## L12 MgAg$_3$, -2.4% biaxial strain in the (001) plane
WC results
remark: doubtful
strain energy E$_s$: 3.732 meV per atom

## rock-salt sodium bromide, +2% uniaxial strain along [001]
PBEsol results
remark: without LO-TO splitting
highest Γ-point phonon frequency: 142 cm-1
experimental value: NaBr (Fm-3m): highest zone-centre phonon = 135 cm⁻¹ (film, far-infrared transmission)

## KLiBeF$_4$ (R3, rhombohedral)
r2SCAN+rVV10 results
minimum optical phonon frequency at q = 0: 43 cm-1
highest optical phonon frequency for q → 0 including the nonanalytic term: 919 cm-1

## V2O5 (I41)
r²SCAN results
density: 1.85 g/cm^3
formation energy with respect to competing phases: 56 meV per atom
E$_{coh}$: 5.78 eV per atom
experimental value: V2O5 (Pmmn): density = 3367 kg/m³ (298 K); V2O5 (orthorhombic, Pmmn): cohesive energy = 3802 kJ/mol (atomization energy at 0 K)

## IrRhAl$_2$ (P4/mmm, tetragonal)
PBEsol results
E$_f$: -1.01 eV per atom

## Ba$_2$PtTiO$_6$ (Fm-3m, cubic)
derived from a calculation of effective masses (r2SCAN on HSE06's structure, without spin-orbit coupling) results
N$_v$*K* (electrons): 28.2

## BaFe$_2$Se$_4$ (I4/m, tetragonal)
r²SCAN results
largest principal effective mass of holes: 3.90 m_e
energy separation between the highest and second-highest valence bands at the VBM k-point: 0.52 eV
minimum CB to CB+1 separation ΔE$_{min}$ around the CBM: 0.06 eV
closest approach in energy of the top valence band to the next lower band around the VBM: 0.23 eV

## indium vanadate (I4$_1$/amd, tetragonal)
HSE06 results
calculated direct gap E$_g$^dir: 4.16 eV

## LiSi$_2$N$_3$ (Cmc2$_1$, orthorhombic)
HSE06 results
calculated bandgap: 6.49 eV
experimental value: optical gap = 6.4 eV (the energy of exciton creation, at an unstated temperature, by diffuse reflectance)

## MnFe2N3 (Cmc21)
r²SCAN results
density: 5.25 g/cm^3
formation energy with respect to competing phases: 74 meV per atom
E$_{coh}$: 4.71 eV per atom
density of states at the Fermi energy: 0.35 per eV per atom

## RbTlS (I-4m2, tetragonal)
PBE results
cell volume per atom: 42.5 Å³ per atom

## delafossite ScCuO$_2$ (R-3m, rhombohedral), at 2.5 GPa
PBEsol results
lowest ω$_{opt}$(Γ) (< 0 if imaginary): 132.2 cm-1

## lead monoxide (C2/c, monoclinic)
r2SCAN+rVV10 results
density: 9.72 g/cm^3
formation energy with respect to competing phases: 15 meV per atom
E$_{coh}$: 4.23 eV per atom
experimental value: PbO (phase not stated): density = 9.35 g/cm³, cohesive energy = 662 kJ/mol (heats of formation)

## SnGeSiN$_4$ (Imma, orthorhombic), point defect Ga$_\text{Ge}$, 1 in 4
PET-OMat-S (machine-learned potential) results
ΔE$_{sub}$: 0.86 eV

## Na$_4$AuHg (I422, tetragonal), wavelength: 633, thickness: 10
PBEsol, for the best-conducting or the mean polarisation results
E$_{pl}$ of the lowest plasmon mode (best-conducting or average polarization): 7.05 eV

## manganese germanium diarsenide (I-42d, tetragonal)
r2SCAN linear response, mean field results
mean-field T_N from linear-response exchange constants: 345 K